Simulation summary

* tetragonal Ba2RhPtN (space group P4/mmm, #123): r2SCAN+rVV10 magnetic moment per atom 0.00 μB per atom
* CaF2 (space group P42/mnm): r2SCAN magnetic moment per atom 0.00 μB per atom
* monoclinic ZrTi2Au6 (space group C2/m, #12): r2SCAN magnetic moment per atom 0.00 μB per atom
* 4H-stannic sulfide: optB86b-vdW magnetic moment per atom 0.00 μB per atom
* tetragonal Zr2TcIn (space group P4/mmm, #123): r2SCAN magnetic moment per atom 0.00 μB per atom
* orthorhombic RuOs2 (space group Cmcm, #63): r2SCAN magnetic moment per atom 0.00 μB per atom
* tetragonal KFeAs (space group P4/nmm, #129): r2SCAN+rVV10 magnetic moment per atom 0.00 μB per atom
* rhombohedral Sr8Ir4Fe3Co (space group R3m, #160), constrained to the Sr8Ir4CoPt3 lattice: LDA magnetic moment per atom 0.58 μB per atom
* orthorhombic YbNi5Si3 (space group Pnma, #62): r2SCAN magnetic moment per atom 0.00 μB per atom
* Heusler ScPd2Ga: r2SCAN magnetic moment per atom 0.00 μB per atom
* rhombohedral MnPt7 (space group R-3m, #166): WC magnetic moment per atom 0.00 μB per atom
* tetragonal Cs4TlNp3O12 (space group I4/mmm, #139): r2SCAN+U magnetic moment per atom 0.00 μB per atom
* ScTiCoPd4Pt (space group P4/mmm): r2SCAN magnetic moment per atom 0.18 μB per atom
* rhombohedral CoNi2Cu (space group R3m, #160): r2SCAN magnetic moment per atom 0.80 μB per atom
* orthorhombic LiAlSiS4 (space group C222_1, #20): r2SCAN+rVV10 magnetic moment per atom 0.00 μB per atom
* Cu2GaBS4 (space group I-42m): r2SCAN+rVV10 magnetic moment per atom 0.00 μB per atom
* cubic MnPt6Cu (space group Fm-3m, #225): r2SCAN magnetic moment per atom 0.00 μB per atom
* orthorhombic Mg6Au (space group Cmcm, #63): r2SCAN magnetic moment per atom 0.00 μB per atom
* trigonal PdNi2 (space group P-3m1, #164): LDA magnetic moment per atom 0.52 μB per atom
* tetragonal Ba4La2Cu5TiO14 (space group P4/mmm, #123): r2SCAN magnetic moment per atom 0.00 μB per atom
* orthorhombic La5Ge5Si2 (space group Cmcm, #63): r2SCAN magnetic moment per atom 0.00 μB per atom
* orthorhombic chromium antimony triselenide (space group Pnma, #62): r2SCAN+rVV10 magnetic moment per atom 0.60 μB per atom; vs observed: saturation moment per atom = 0.6 μB (polycrystal, saturation magnetisation by VSM at 1.8 K)
* orthorhombic NbVPt4 (space group Pmmm, #47): r2SCAN magnetic moment per atom 0.00 μB per atom
* orthorhombic LiAu3Ga4S8 (space group Pmc2_1, #26): r2SCANh magnetic moment per atom 0.00 μB per atom
* orthorhombic FeCo3Ge (001) (space group Cmcm, #63), 4.0 Å slab: PBEsol magnetic moment per atom 1.35 μB per atom
* triclinic Sr10Co2Fe3Mo5O30 (space group P-1, #2): r2SCAN+U magnetic moment per atom 0.00 μB per atom
* orthorhombic Y2MnN3 (space group Immm, #71): r2SCAN magnetic moment per atom 0.00 μB per atom
* CoBr2·2H2O (space group C2/m): r2SCAN+U+rVV10 magnetic moment per atom 0.00 μB per atom
* monoclinic CuMg2InSe4 (space group Cm, #8): HSE06 magnetic moment per atom 0.00 μB per atom
* rhombohedral ordered Ba0.25Ca0.75Se (space group R-3m, #166): r2SCAN+rVV10 magnetic moment per atom 0.00 μB per atom
* tetragonal VPd2Pt (space group P4/mmm, #123), -1.6% equibiaxial strain in (100): HISS (remark: doubtful: the cells may be in different spin or electronic states, so their differences needn't come from the stated change) magnetic moment per atom 0.43 μB per atom
* cubic NaNpF6 (space group Fm-3m, #225): r2SCAN magnetic moment per atom 0.25 μB per atom